- Li6AlP3 (I-4m2): LAK volume 14.8 Å³/atom
- B2 TiRu (Pm-3m): r2SCAN meta-GGA density of states within about 0.4 eV of the Fermi level 0.251 states/eV per atom
- spinel Fe<sub>3</sub>S<sub>4</sub>: r2SCAN+rVV10 formation energy -0.55 eV/atom
- SiBr2 (Cmcm): r2SCAN+D4 formation energy -0.70 eV/atom
- BaPdB2O5 (C2): r2SCAN meta-GGA shear modulus 21 GPa, Young's modulus 55 GPa
- Sc2AlGaN4 (P4/mmm), 3 + 3 superlattice: GGA-PBE formation energy -1.12 eV/atom
- tetragonal ordered Zn<sub>0.5</sub>Hg<sub>0.5</sub>I<sub>2</sub> (No. 115), [100] axis strained by -2.4%, remaining dimensions unchanged: PBE+D3 computed smallest direct gap 1.546 eV
- RbBi2F7 (Cm): r2SCAN+rVV10 net magnetic moment 0.00 μB/atom
- KMgBi (P4/nmm): HSE06 hybrid DFT computed least direct gap 0.98 eV, density 4.47 g/cm³, energy above competing phases -144 meV/atom; vs experimental value: band gap 0.02 eV (single crystal, 5.2 K, scanning tunnelling spectroscopy)
- monoclinic Cs<sub>3</sub>N<sub>2</sub>Br<sub>9</sub> (No. 8): r2SCAN meta-GGA volume 40.9 Å³/atom
- hexagonal ZrVB<sub>4</sub> (No. 191): r2SCAN meta-GGA formation energy -0.87 eV/atom
- cubic ZrOs (No. 221): GGA-PBEsol phonon-limited resistivity at 300 K 4.1 μΩ cm
- orthorhombic Cs<sub>2</sub>HfS<sub>3</sub> (No. 63): G₀W₀@r2SCAN least direct gap by G0W0 from r2SCAN 3.63 eV, excess of the least direct gap over the band gap by G0W0 from r2SCAN 0.00 eV
- monoclinic BiAuS<sub>2</sub> (No. 12): rev-vdW-DF2 volume 25.1 Å³/atom
- scheelite GdVO<sub>4</sub>: r2SCAN+U density 6.18 g/cm³, energy above competing phases 21 meV/atom; vs experimental value: GdVO4 (zircon, I41/amd): density 5.48 g/cm³ (single crystal)
- hexagonal LiSrBr<sub>3</sub> (No. 194): r2SCAN meta-GGA electronic permittivity 2.83, lowest optical vibration at Γ 23 cm⁻¹, highest vibration at Γ, with the longitudinal shift 281 cm⁻¹, mean frequency of the polar vibrations 110 cm⁻¹
- triclinic Mg<sub>2</sub>MnCrO<sub>6</sub> (No. 1): r2SCAN+U largest atomic moment 2.63 μB, magnetisation 0.60 T, lead of parallel spins over the best other order 3 meV per magnetic atom
- hexagonal Sr<sub>4</sub>Cu<sub>3</sub>Ga (No. 187): GGA-PBEsol formation energy -0.15 eV/atom
- Br₂CeFr₂I₄ (C2/m): HSE06 hybrid DFT computed band gap 1.88 eV
- hexagonal ZrReSi (No. 189): GGA-PBE net magnetic moment 0.00 μB/atom
- rhombohedral Ba<sub>3</sub>Sc<sub>4</sub>O<sub>9</sub> (No. 148): r2SCAN meta-GGA net magnetic moment 0.00 μB/atom
- NaCl-type BaSe, at 3 GPa: GGA-PBEsol computed smallest direct gap 1.860 eV; vs experimental value: BaSe (NaCl structure, Fm-3m) at ambient pressure: smallest direct gap 3.66 eV (2 K, at X)
- RbSbO3 (Fd-3m), temperature: 300: Boltzmann equation in PET-MAD, on a structure that the potential relaxed and DFT didn't share of the lattice thermal conductivity that is tunnelling between modes at 300 K by the Boltzmann equation in a learned potential 20 %, share of the heat-carrying phonons' scattering that is by four-phonon collisions at 300 K by the Boltzmann equation in a learned potential 11 %, free path beyond which half of the heat is carried at 300 K by the Boltzmann equation in a learned potential 4.3 nm
- tetragonal AgCuHgI<sub>4</sub> (No. 82): r2SCAN+rVV10, from the elastic constants longitudinal sound speed of a polycrystal 2.25 km/s, shear sound speed of a polycrystal 1.11 km/s, Debye temperature from the elastic constants 112 K